First-principles data

Ba2LaSbO6 [R-3], ε_biax = -1.5% in the (0001) plane / GW (G0W0@PBEsol) / computed min. direct gap 6.107 eV
Ba2In2O5 [I-42m] / GW (G0W0@r2SCAN) / computed min. direct gap 3.282 eV [experimental value: Ba2In2O5 (Ima2): optical gap = 2.94 eV (at an unstated temperature, by diffuse reflectance spectroscopy, on a polycrystal)]
Au2HfSSe2 [C2/m] / r2SCAN / computed min. direct gap 0.692 eV
SrY2F8 [C2/m], -1% uniaxial strain along [001] / HISS / computed min. direct gap 10.62 eV
BiAs2SbSe2Te4 [Pm] / B3LYP / computed min. direct gap 0.920 eV
CdSn2O2Cl2 [C2/m] / r2SCAN+rVV10 / computed min. direct gap 2.541 eV
Be2CuAlTe4 [I-42m] / PBEsol / computed min. direct gap 1.598 eV
CdMg5S6 [P3m1] / HSE06 / computed min. direct gap 3.412 eV / G_Hill 20.67 GPa / modulus of elasticity (Hill average) 55.61 GPa / single-crystal elastic constant C11 94.08 GPa / single-crystal elastic constant C12 45.69 GPa / single-crystal elastic constant C13 39.40 GPa
ordered Ge0.25Si0.75O2 [C2/m], lattice parameters set to SnSi3O8 values / DD-r2SCANH / computed min. direct gap 6.199 eV
PbTaNO2 [Imma] / PBEsol / computed min. direct gap 0.908 eV
LaInS2 [R-3m], ε_biax = -3% in the (0001) plane / evGW0@r2SCAN / computed min. direct gap 2.895 eV
BaCu2HfS4 [I222], [100] axis strained uniaxially by -1.2% / GLLB-SC / computed min. direct gap 3.227 eV
CaInGaTe4 [I-4] / HSE06 / computed min. direct gap 1.448 eV
ordered Rb0.5Li0.5Cl [P4/nmm], (100) surface, 11.8 Å thick film / HSE12s / computed min. direct gap 6.246 eV
ordered CdSe0.125S0.375Te0.5 [Pm] / HSE06 / computed min. direct gap 0.867 eV
CsRb2I3 [P-3m1] / r2SCAN / computed min. direct gap 4.425 eV
ordered Cd0.75Zn0.25Se0.75Te0.25 [Cm], [100] axis strained uniaxially by -1.5% / HSE06 / computed min. direct gap 1.379 eV / E_strained − E_unstrained 1.032 meV atom⁻¹ / σ (uniaxial, tension positive) -0.755 GPa
IrAsTe [Pmn2_1] / SCAN0 / computed min. direct gap 2.844 eV
ordered Cd0.4Hg0.4Zn0.2Te [Cm] / revPBE0 / computed min. direct gap 1.478 eV
ordered Mg0.5Zn0.5SiO3 [P3m1], lattice parameters set to CdZnSi2O6 values / HSE06 / computed min. direct gap 2.369 eV / median optical excitation energy 11.26 eV
3R-CuGaO2, ε_biax = -0.5% in the (10-10) plane / PBEsol / computed min. direct gap 1.708 eV [experimental value: unstrained CuGaO2 (Pna21): band gap = 1.47 eV (powder, diffuse reflectance absorption edge)]
MgZnO2 [I41/amd] / r2SCAN / computed min. direct gap 3.926 eV [experimental value: MgZnO2 (alloy, P63mc): band gap = 4.5 eV (film)]
RbIn2ClBr2 [I4/mmm], lattice parameters set to KIn2ClBr2 values / HSE06 / computed min. direct gap 2.394 eV
Sr2Mg3O5 [Immm], [001] axis strained uniaxially by +0.8% / HISS / computed min. direct gap 4.226 eV / E_strained − E_unstrained 0.513 meV atom⁻¹ / σ (uniaxial, tension positive) 1.605 GPa
ordered SrCaMg0.5Cd0.5P2 [Cm], +2% strain along [100], no Poisson relaxation / PBEsol+D3 / computed min. direct gap 1.264 eV
ordered Ga0.25Al0.75As [Cm] / HSE06 / computed min. direct gap 1.858 eV [experimental value: Ga0.25Al0.75As (alloy, F-43m): smallest direct gap = 2.42 eV (300 K, Schottky barrier photoresponse)]
ordered In0.25Ga0.75P0.25Sb0.5As0.25 [Pmm2], [001] axis strained uniaxially by -2% / M06-SX / computed min. direct gap 0.628 eV
ZnHgSi2O6 [R3] / GW (G0W0@r2SCAN) / computed min. direct gap 3.882 eV
Rb2Hg3Ti2S8 [P-1], lattice parameters set to Rb2Hg3Sn2S8 values / AM05 / computed min. direct gap 2.037 eV
MgZrTiO5 [Cmc2_1], at a pressure of 2 GPa / HSE06 / computed min. direct gap 5.130 eV
AgGaS2 [Cc], on the lattice of AuGaS2 / TPSSh / computed min. direct gap 1.969 eV [experimental value: unstrained AgGaS2 (chalcopyrite, I-42d): band gap = 2.7 eV (298 K)]
ordered Sr0.5Ca0.5Te2 [P4/nbm], (100) surface, 13.7 Å thick film / N12 / computed min. direct gap 1.040 eV